Computed values

| formula | symmetry | system | method | remark | result | measured |
|---|---|---|---|---|---|---|
| TaN | P-62m | - | WC | - | average DOS within approximately ±0.2 eV of the Fermi level 0.100 states/eV per atom | - |
| HfTi$_{2}$VSe$_{8}$ | P2/m | nanosheet, 1-layer slab | rVV10 | - | average DOS within approximately ±0.2 eV of the Fermi level 0.435 states/eV per atom; near-E$_{F}$ spin polarization 76.58 %; maximum local spin moment 1.216 μB | - |
| MoNb2TaC4 | Pmmm | - | r2SCAN-L | - | average DOS within approximately ±0.2 eV of the Fermi level 0.430 states/eV per atom | - |
| BaTi$_{2}$P$_{2}$ | I4/mmm | - | SOGGA11 | - | average DOS within approximately ±0.2 eV of the Fermi level 0.924 states/eV per atom | - |
| Ga$_{4}$NAs$_{3}$ | Pmm2 | constrained to the Ga$_{4}$NP$_{3}$ lattice | DFT (r2SCAN) | - | average DOS within approximately ±0.2 eV of the Fermi level 0.021 states/eV per atom | - |
| LaIrAs | I4$_{1}$md | - | MN15-L | - | average DOS within approximately ±0.2 eV of the Fermi level 0.513 states/eV per atom | - |
| L12 Fe$_{3}$Pt | - | -3% isotropic strain within the (111) plane | DFT (LDA) | - | average DOS within approximately ±0.2 eV of the Fermi level 1.389 states/eV per atom; mean Fermi velocity ⟨v$_{F}$⟩ 3.844 10⁵ m/s; maximum local spin moment 0.000 μB; near-E$_{F}$ spin polarization -23.94 % | unstrained Fe3Pt (Pm-3m): ordered moment = 2.7 μB (for Fe) |
| Hf$_{3}$W$_{3}$Ge$_{2}$Si | P$\bar{6}$2m | - | hybrid DFT (HSE06) | - | average DOS within approximately ±0.2 eV of the Fermi level 0.606 states/eV per atom; G$_{H}$ 98.41 GPa; Hill Young's modulus E$_{H}$ 253.0 GPa; C$_{11}$ 322.1 GPa; C$_{12}$ 142.6 GPa; C$_{13}$ 140.8 GPa | - |
| Ti$_{5}$C$_{3}$P$_{2}$ | R$\bar{3}$m | - | vdW-DF-cx | - | average DOS within approximately ±0.2 eV of the Fermi level 0.513 states/eV per atom | - |
| Sc$_{4}$AsSe$_{3}$ | I4/mmm | - | hybrid DFT (HSE06) | - | average DOS within approximately ±0.2 eV of the Fermi level 0.371 states/eV per atom; G$_{H}$ 50.06 GPa; Hill Young's modulus E$_{H}$ 126.5 GPa; C$_{11}$ 209.3 GPa; C$_{12}$ 35.53 GPa; C$_{13}$ 33.16 GPa | - |
| MoCoNiSi$_{6}$ | Imm2 | - | DFT (r2SCAN) | - | average DOS within approximately ±0.2 eV of the Fermi level 0.268 states/eV per atom | - |
| Mn$_{4}$Fe$_{3}$Ni | P4/mmm | - | DFT (PBEsol) | - | average DOS within approximately ±0.2 eV of the Fermi level 1.132 states/eV per atom; near-E$_{F}$ spin polarization 52.21 %; G$_{H}$ 90.09 GPa; Hill Young's modulus E$_{H}$ 238.2 GPa; C$_{11}$ 286.7 GPa; C$_{12}$ 210.3 GPa | - |
| Hf$_{2}$VRu | P4/mmm | - | DFT (PBEsol) | not the ground state | average DOS within approximately ±0.2 eV of the Fermi level 1.290 states/eV per atom; mean Fermi velocity ⟨v$_{F}$⟩ 3.374 10⁵ m/s; near-E$_{F}$ spin polarization -9.26 %; G$_{H}$ 74.73 GPa; Hill Young's modulus E$_{H}$ 195.0 GPa; C$_{11}$ 264.6 GPa | - |
| FeGe$_{2}$ | I4/mcm | P = 9 GPa | LAK | - | average DOS within approximately ±0.2 eV of the Fermi level 0.343 states/eV per atom; near-E$_{F}$ spin polarization -12.85 %; maximum local spin moment 1.865 μB | FeGe2 (I4/mcm) at ambient pressure: ordered moment = 1 μB (for Fe, 4.2 K, approximate) |
| CrRh$_{3}$ | Pm$\bar{3}$m | - | WC | - | average DOS within approximately ±0.2 eV of the Fermi level 0.961 states/eV per atom; mean Fermi velocity ⟨v$_{F}$⟩ 4.704 10⁵ m/s; near-E$_{F}$ spin polarization 37.67 %; maximum local spin moment 1.743 μB | - |
| Ti$_{2}$MoAlN$_{2}$ | Imm2 | - | r2SCAN+SOC | - | average DOS within approximately ±0.2 eV of the Fermi level 0.632 states/eV per atom | - |